## HgZnTe2 (space group P1), Al substituting for Zn (site 1 of 3), 1 in 6
PET-OMAD-S+D3(BJ) (machine-learned potential) results
ΔE_sub: 0.08 eV

## Bi2GeO5 (space group Cmc21)
r²SCAN results
electron effective mass along c: 0.41 m₀
b-axis electron effective mass: 0.44 m₀
electron effective mass along a: 1.5 m₀

## Cs2TlBaBr5 (space group Cmc2_1)
r2SCAN+rVV10 results
calculated band gap: 3.47 eV

## YIrSi2 (space group Cmcm)
r²SCAN results
enthalpy of formation: -1.01 eV per atom

## MgTe (space group R-3m), at 300 K
r2SCAN+rVV10 results
median phonon group velocity (heat-carrying modes, minimum-κ direction): 0.81 km/s
median τ of heat-carrying phonons along the direction of lowest κ: 47 ps

## Cu2ZnI4 (space group I-42m), -1% uniaxial strain along [100]
PET-MAD-S 1.6 (machine-learned potential) results
volume per atom: 30.9 Å^3/atom

## BaLa2FeN4 (space group Cmcm)
r²SCAN results
modulus of rigidity: 45.7 GPa
Young's modulus: 119 GPa
lateral contraction ratio ν: 0.30
mass per unit volume: 6.17 g/cm^3
bulk modulus −V(∂P/∂V): 98.1 GPa
universal anisotropy index A^U: 0.58

## TlBi2Cl7 (space group P-1)
r2SCAN+SOC results
spin-splitting energy ΔE (VB): 0.00 meV
valence-band spin-splitting constant: 0.00 eV Å
energy separation of the spin-split conduction bands: 0.00 meV
conduction-band spin-splitting coefficient α: 0.00 eV Å

## Ga2NAs (space group P-4m2), [110], [001] shear strain component = +1.5%
PBEsol results
remark: without LO-TO splitting
top zone-centre optical mode: 503 cm^-1

## Sb2CrO2Se3 (space group I4/mmm)
PBEsol results
density of states within about 0.2 eV of the Fermi energy: 0.559 states/eV per atom
spin polarization around the Fermi energy: 42.10 %
polycrystalline shear modulus in the Voigt-Reuss-Hill approximation: 37.76 GPa
Hill-averaged Young's modulus: 98.96 GPa
elastic modulus C11: 143.6 GPa
elastic modulus C12: 85.35 GPa

## Rb4Cd2PbSn (space group Amm2)
r²SCAN results
ΔE(VB1–VB2): 0.43 eV

## K4LiPa3Se8 (space group R-3m)
r2SCAN+rVV10 results
local magnetic moment on Pa: 1.12 μ_B

## chalcostibite CuSbS2, [001] axis strained uniaxially by -0.5%
r²SCAN results
lowest zone-center optical phonon frequency (negative if imaginary): 34.88 cm^-1
average lattice thermal conductivity at 300 K: 3.250 W/(m·K)
directionally averaged lattice thermal conductivity at 300 K without isotope scattering: 3.260 W/(m·K)
lab value: unstrained CuSbS2 (Pnma): thermal conductivity = 1.5 W/(m K) (300 K)

## beta-BaV2(P2O7)2
r2SCAN+U and HSE06 results
highest LO frequency of the IR-active modes: 1280 cm^-1

## SrMg3TiN4 (space group Cm)
r²SCAN results
remark: signs depend on the cell's orientation
piezo constant e31: -0.10 C/m2
piezo constant e32: 0.35 C/m2
piezo constant e33: 0.39 C/m2
piezo constant e35: 0.25 C/m2

## LaAgSeS (space group R-3m)
r2SCAN+rVV10 results
Se-site Vzz: -1.02 ×10²¹ V/m²
ηQ(Se): 0.00
S-site Vzz: 0.24 ×10²¹ V/m²
ηQ(S): 0.00
magnitude of CQ(S): 0.408 MHz
highest ν_NQR(S): 0.204 MHz

## Na2TiF6 (space group P-31m)
PET-MAD-S 1.6 (machine-learned potential) results
lowest zone-center optical phonon frequency (negative if imaginary): 19.85 cm^-1

## α-AgSbS2 (space group C2/c)
r²SCAN results
calculated band gap: 1.60 eV
lab value: band gap = 1.7 eV (miargyrite)

## Ta2MoSi6 (space group C222)
r²SCAN results
imaginary part of the dielectric constant due to interband transitions at 3 eV: 22
imaginary part of the dielectric constant due to interband transitions at 5 eV: 22

## Al2O3(0001) (R-3c)/monolayer WS2 interface
r2SCAN+rVV10 results
remark: this method missed its lab check
out-of-plane static dielectric constant of the film: 11.3

## Mg3Pd4Sb (space group R-3m), neutral vacant magnesium site (14-fold site), supercell size: 32 atoms
rVV10 results
density of states within about 0.4 eV of the Fermi energy: 0.371 states/eV per atom

## Pb6Se5S (space group C2/m)
r2SCAN+rVV10 shifted to the HSE06 gap results
refractive index extrapolated to infinite wavelength: 4.03
high-frequency dielectric constant: 16.3
optical constant n at 589 nm: 5.15
Δn (long-wavelength limit): 0.005
Δn at 589 nm: 0.010
optical absorption edge at 1 μm⁻¹ (direct transitions only): 0.94 eV

## PaPuVO6 (space group P-31c)
r²SCAN results
E_above_hull: 148 meV per atom
cohesive energy Ec: 6.80 eV per atom
mass per unit volume: 8.39 g/cm^3
formation energy with SOC: -3.341 eV per atom

## AsF3 (space group Ama2)
B3PW91 results
calculated smallest direct gap: 7.477 eV